According to rev-vdW-DF2, defect chalcopyrite CdIn2Te4 (I-4) has an atomic volume of 35.6 Å³/atom. Experiment gives CdIn2Te4 (I-4) a volume of 34.10 Å³/atom (diffraction).

According to r2SCAN+rVV10, Li2MgPd3In2 (Pm) has an atomic volume of 16.3 Å³/atom.

At the r2SCANh level, Ra2CdWO6 (P-3m1) shows a calculated lowest direct bandgap of 4.20 eV, a theoretical density of 8.00 g/cm3 and a decomposition energy ΔEd (compound minus competing phases) of 206 meV atom⁻¹.

At the LDA (VWN) level, NiCuAl (P3m1) shows a DOS within ~0.2 eV of EF of 0.530 states/eV per atom and an average Fermi velocity of 5.007 10⁵ m/s.

According to r2SCANh, Sr2TiMoO6 (I4/m) has a formation energy per atom of -3.04 eV per atom.

At the r2SCAN+rVV10 level, Mn4CrS5 (I-4) shows a magnetization M of 0.00 μB/atom.

At the r2SCAN+U level, FeAl2O4 (I41/amd) shows a maximum magnetic moment on an individual atom of 3.32 μ_B, a magnetisation μ0M of 0.00 T and a ferromagnetic stabilization energy relative to the lowest competing magnetic order of -15 meV per magnetic atom.

At the r2SCAN level, Li2Ca3S4 (C2/c) shows a theoretical density of 2.29 g/cm3, a decomposition energy ΔEd (compound minus competing phases) of 117 meV atom⁻¹ and a crystal binding energy relative to isolated atoms of 4.38 eV per atom.

According to r2SCAN+U, CoFeF6 (P2_1/c) has a formation energy per atom of -2.38 eV per atom.

According to r2SCAN+rVV10, KSiF5·H2O (Cm) has a theoretical density of 2.77 g/cm3, a decomposition energy ΔEd (compound minus competing phases) of 2 meV atom⁻¹ and a crystal binding energy relative to isolated atoms of 4.51 eV per atom.

At the r2SCAN+rVV10 level, TaS2 (C2/m) shows an atomic volume of 20.0 Å³/atom. Experiment gives TaS2 (Fmm2) a volume of 35.06 Å³/atom (diffraction).

At the PBE+D3(BJ) level, BiVS4 (P-6m2) shows a formation energy per atom of -0.32 eV per atom.